Calculated properties

With WC, we obtain for VW3 [Fm-3m] (remark: doubtful: it includes the strain energy of another functional's geometry) a formation energy of -0.1 eV/atom. With r2SCAN, we obtain for Y2SnTe [R-3m] a formation energy of -1.3 eV/atom. With r2SCAN, we obtain for Ni₃Sc₄Y₂C₃ [C2/c] a mean Bader basin volume (Y) of 15.6 Å³, a mean Bader basin volume (Sc) of 10.2 Å³, a mean Bader basin volume (Ni) of 22.2 Å³ and a mean Bader basin volume (C) of 17.1 Å³. With r2SCAN+U and HSE06, we obtain for Mn₂CoSiO₄ [Cm] a highest polar longitudinal frequency of 951 cm-1. With r2SCAN, we obtain for SnRuHf [P6̄2m] a plasma frequency of 1.27 eV, a rms Fermi velocity of 2.09 ×10⁵ m/s, a resistivity times mean free path of 79.1 ×10⁻¹⁶ Ω m², a lowest plasma frequency of 1.23 eV, a highest plasma frequency of 1.34 eV and a resistivity times mean free path along best axis of 73.7 ×10⁻¹⁶ Ω m². With r2SCAN, we obtain for Ba4O3 [R-3m] a density of 5.40 g/cm³, an energy above competing phases of 62 meV/atom, a cohesive energy of 4.69 eV/atom and a states at Fermi level of 0.40 per eV per atom. With r2SCAN shifted to the HSE06 gap, we obtain for NiSi64 [R-3m] a computed onset above band gap of 0.89 eV, an onset of direct absorption at 10 per μm of 2.83 eV, a direct absorption at 589 nm of 3.0 per μm and an efficiency of an ideal solar cell 0.5 μm thick by direct absorption of 14.9 %. Calculations on Ta8Si4BiSb3 [I422] with r2SCAN yield a density of 10.42 g/cm³, an energy above competing phases of 828 meV/atom, a cohesive energy of 5.43 eV/atom and a states at Fermi level of 0.59 per eV per atom. Calculations on the Ti_{Nb} defect in monoclinic Nb₂SrO₆ (site 4e at 0.48 0.03 0.36) with r2SCAN with HSE06 band edges yield an emission width at 300 K (electron capture at charge 0) of 0.70 eV. Calculations on Li2ZnThTe4 [P2/m] with r2SCAN yield a volume of 28 Å³/atom. With HSE06, we obtain for CaCuO2 [Cmmm] (-3% biaxial strain in the (010) plane) a computed band gap of 0.0 eV. In experiments on unstrained CaCuO2 (P4/mmm), the band gap is 1.5 eV. Calculations on the (110) surface plane of GaCoFeCr [F4̄3m] (4.0 Å film) with PBEsol yield a mean distance to the nearest neighbour of 2.250 Å, a distance between the film's outermost nuclei of 2.626 Å and a shortest distance between two atoms of 2.142 Å. Calculations on Nd₃Te₄ [I4̄3d] with rev-vdW-DF2 yield a volume of 30 Å³/atom. When it is measured, the volume is 29.95 Å³/atom (diffraction). Calculations on TiVF6 [R-3] with r2SCAN+U yield a rms displacement at 298 K (Ti, c) of 0.077 Å, a rms displacement at 298 K (Ti, perpendicular to c) of 0.085 Å, a rms displacement at 298 K (V, c) of 0.079 Å, a rms displacement at 298 K (V, perpendicular to c) of 0.086 Å, a rms displacement at 298 K (F, c) of 0.122 Å and a rms displacement at 298 K (F, perpendicular to c) of 0.124 Å. With r2SCAN+rVV10, we obtain for Ba4SbS2 [Cmcm] an electrons outside the atoms per formula unit of 0.18. Calculations on Ca13Al14 [C2/m] with r2SCAN yield a nearest neighbours (Al–Al) of 2.63 Å and a nearest neighbours (Ca–Al) of 3.13 Å. Calculations on Sr12Si3GeO4 [Pm] (+3% uniaxial strain along [001]) with HSE06 yield a computed band gap of 1.0 eV. Calculations on SrSi₂ [P4₃32] with r2SCAN yield a colour CIELAB (L*) of 77, a colour CIELAB (a*) of 0.00, a colour CIELAB (b*) of 0.00 and a colour CIELAB (C*) of 0.00. With AM05, we obtain for AlCuRu₂ [P4/mmm] a formation energy of -0.1 eV/atom. With r2SCAN, we obtain for Cu₈Pt₂Rh [C2/m] a field gradient Vzz (Rh) of -1.11 ×10²¹ V/m². With r2SCAN, we obtain for AuPd₄Ti [Cmme] a permittivity at 633 nm (ε1) of 4.3 and a permittivity at 633 nm (ε2) of 37. Calculations on the (201) surface of pyrite-type SiAs2 [Pa-3] (ending in As over As and 2 Si) with r2SCAN yield a tensile surface stress averaged over directions of 1.5 N/m. With the study of doping limits (r2SCAN, against HSE06's band edges), we obtain for Ta₄Li₂O₁₁ [R3̄c] a n-type doping limit below the conduction-band bottom of 0.75 eV. Calculations on VSnF₅ [Immm] with r2SCAN+U yield an energy above hull of 74 meV/atom, a density of 3.87 g/cm³ and a formation energy with spin-orbit coupling of -2.782 eV/atom. With r2SCAN, we obtain for Co3Ni13 [Amm2] an elastic constant (C44) of 66.9 GPa, an elastic constant (C55) of 94.0 GPa and an elastic constant (C66) of 61.9 GPa. Calculations on Rb₂Te₂ [Pbam] with r2SCAN+rVV10 yield a formation energy of -1.0 eV/atom. With r2SCAN shifted to the HSE06 gap, we obtain for RuPtYBa₃O₉ [C2/m] a computed onset above band gap of 0.12 eV, an onset of direct absorption at 10 per μm of 2.10 eV and an efficiency of an ideal solar cell 0.5 μm thick by direct absorption of 25.6 %. With r2SCAN, we obtain for Pt₆RuNb₂ [C2/m] a states at the Fermi level of 0.57 per eV per atom. With PBEsol, we obtain for NbLuYAsO₈ [I4̄m2] an electron effective mass of 0.61 m_e. With r2SCAN + SOC, we obtain for holes in NdCuOTe [P4/nmm] a highest power factor over relaxation time (with a coefficient of at least 100 microvolt per K, 300 K) of 4.8 ×10¹⁰ W/(m K² s) and a highest power factor over relaxation time (with a coefficient of at least 100 microvolt per K, 600 K) of 17 ×10¹⁰ W/(m K² s). With HSE06, we obtain for Sr3AlV2O9 [P-3m1] a computed least direct gap of 1.31 eV. Calculations on GaHg₂AgSe₄ [I4̄2m] with HSE06 yield a magnetic moment of 0.0 μB/atom.